DFT results

ordered In<sub>0.5</sub>Ga<sub>0.5</sub>N (R3m) / PBE+D3 / atomic volume: 13.8 Å³ per atom
B2 TiCo / r2SCAN / atomic volume: 13.3 Å³ per atom
Nb5Si3 (P63/mcm) / PBE / atomic volume: 16.4 Å³ per atom [measured: Nb5Si3 (I4/mcm): volume = 15.91 Å³/atom (diffraction)]
Al1 B2 N2 P1 (I-4m2), under biaxial strain of -2.4% in the (001) plane / PBE / atomic volume: 9.2 Å³ per atom
Ge1 N2 Zn1 (R-3m) / PET-MAD-S 1.6+D3(BJ) (machine-learned potential) / atomic volume: 9.4 Å³ per atom [measured: Ge1 N2 Zn1 (Pna21): volume = 11.40 Å³/atom (diffraction)]
Ge3 Pb1 Te4 (R3m) / vdW-DF3-opt2 / atomic volume: 29.1 Å³ per atom
Cr5 O10 Rb3 (Cm) / r2SCAN+rVV10 / atomic volume: 13.5 Å³ per atom
Cs3(CO3)F (R-3c) / r2SCAN / atomic volume: 22.6 Å³ per atom